compound & symmetry & case & theory & remark & result & observed \\
\hline
Nb7Ru & I4/mmm & - & r2SCAN meta-GGA & - & TCR at 300 K 0.37 % per K; 77 K resistivity 1.7 μΩ·cm; resistivity of a 8 nm nanowire along the most favorable of the three axes at 300 K 17 μΩ·cm; current-weighted average electron MFP ⟨ℓ⟩ at 300 K 6.5 nm; Drude lifetime τ$_{D}$ at T = 300 K 9.2 fs; electronic thermal conductivity from the Wiedemann–Franz law at 300 K 59 W/m-K & - \\
BaPrMn2O5 & P4/mmm & - & r²SCAN+U & - & Ba 5d PDOS at E$_{F}$ (states/eV/Ba atom) 0.002; Pr 5d PDOS at E$_{F}$ (states/eV/Pr atom) 0.008; Mn 3d PDOS at E$_{F}$ (states/eV/Mn atom) 0.19; O 2p PDOS at E$_{F}$ (states/eV/O atom) 0.057 & - \\
monoclinic CdSiO$_{3}$ & P2$_{1}$/c, no. 14 & - & r²SCAN+D4 & - & cell volume per atom 13 A^3/atom & volume 12.62 Å³/atom (293 K, diffraction) \\
tetragonal PrZnSbO & P4/nmm, no. 129 & at 600 K & r2SCAN meta-GGA & - & lattice thermal conductivity 1.7 W/m-K; isotopically pure lattice thermal conductivity 1.7 W/m-K; lattice thermal conductivity of a polycrystal with 100 nm grains 1.4 W/m-K; lattice thermal diffusivity α$_{L}$ 0.90 mm²/s; constant-volume heat capacity 1.91 MJ/(m³ K); heat-capacity-weighted anharmonic linewidth (% of frequency) 5.6 & - \\
NiRu gate electrode on amorphous hafnium oxide & - & - & r²SCAN with HSE06 band edges & a learned potential made the glass; doubtful & Schottky barrier Φ$_{p}$ 3.49 eV & - \\
RaZrO3 & Pm-3m & - & HSE06 hybrid DFT & - & calculated smallest direct band-gap energy E$_{g}$,dir 4.84 eV & - \\
orthorhombic CuP$_{2}$Se & Pbca, no. 61 & - & r²SCAN+rVV10 & - & C$_{44}$ 18.9 GPa; C$_{55}$ 12.7 GPa; C$_{66}$ 39.6 GPa & - \\
PdGe2O6 & P42/mnm & temperature: 300 & HSE06 hybrid DFT & - & phonon thermal conductivity along c at 300 K from Boltzmann transport calculations with the HSE06 hybrid functional 54.68 W/m-K & - \\
orthorhombic Sc$_{2}$S$_{3}$ & Fddd, no. 70 & fluorine substitutional on sulfur (F$_\text{S}$), site 16e at 0.37 0.12 0.12 & DD-RSH-CAM & further charges may be stable & (+1/0) charge transition level above the VBM 2.35 eV; (+1/0) charge transition level below the CBM 0.02 eV & - \\
SrGaN & P4/nmm & - & r2SCAN meta-GGA & - & visible transmittance T$_{vis}$ at a film thickness of 10 nm 63 %; spectral extent of optical hyperbolicity 0.31 eV; interband ε$_{2}$ averaged over 800–2500 nm 8.6 & - \\
hexagonal LaCuIn & P$\bar{6}$2m, no. 189 & (11$\bar{2}$1) surface, outermost layer CuIn, subsurface La and, on the other side, outermost layer 2 Cu, subsurface 2 La & r2SCAN meta-GGA & - & average surface energy 0.98 J/m^2; mean tensile surface stress τ (in-plane average) 1.2 N/m & - \\
triclinic TeSe$_{2}$ & P1, no. 1 & - & HSE06 hybrid DFT & - & calculated energy gap 1.0 eV & - \\
orthorhombic BaLaAuS$_{3}$ & Cmcm, no. 63 & - & r²SCAN+rVV10 shifted to the HSE06 gap & - & calculated offset of the absorption onset above the band gap 0.32 eV; threshold energy for direct absorption of 10 per micrometer 3.35 eV; direct absorption coefficient at 589 nm 0.00 per μm; maximum theoretical PV efficiency for a 0.5-micrometer-thick absorber (direct absorption only) 6.1 % & - \\
rhombohedral LaCuO$_{2}$(01$\bar{1}$2) covered by hexagonal niobium nitride (10$\bar{1}$1) & - & - & r²SCAN+rVV10 & this method failed a lab check: work of separation & ideal work of separation 2.01 J/m^2 & - \\
K2LaPuO6 & Fm-3m & - & r²SCAN+U & - & K 3p orbital occupancy per atom 6.0; centre of gravity of the occupied K 3p states with respect to the top of the valence band -11.94 eV; La 5d orbital occupancy per atom 1.2; centre of gravity of the occupied La 5d states with respect to the top of the valence band -2.24 eV; La 4f orbital occupancy per atom 0.3; centre of gravity of the occupied La 4f states with respect to the top of the valence band -1.27 eV & - \\
orthorhombic PrBO$_{3}$ & Pnma, no. 62 & mobile holes (h⁺) & HSE06 hybrid DFT & - & thermopower S with 1e+18 carriers/cm³ at 600 K 712 uV/K; thermopower S with 1e+19 carriers/cm³ at 600 K 514 uV/K; thermopower S with 1e+20 carriers/cm³ at 600 K 317 uV/K; thermopower S with 1e+21 carriers/cm³ at 600 K 135 uV/K & - \\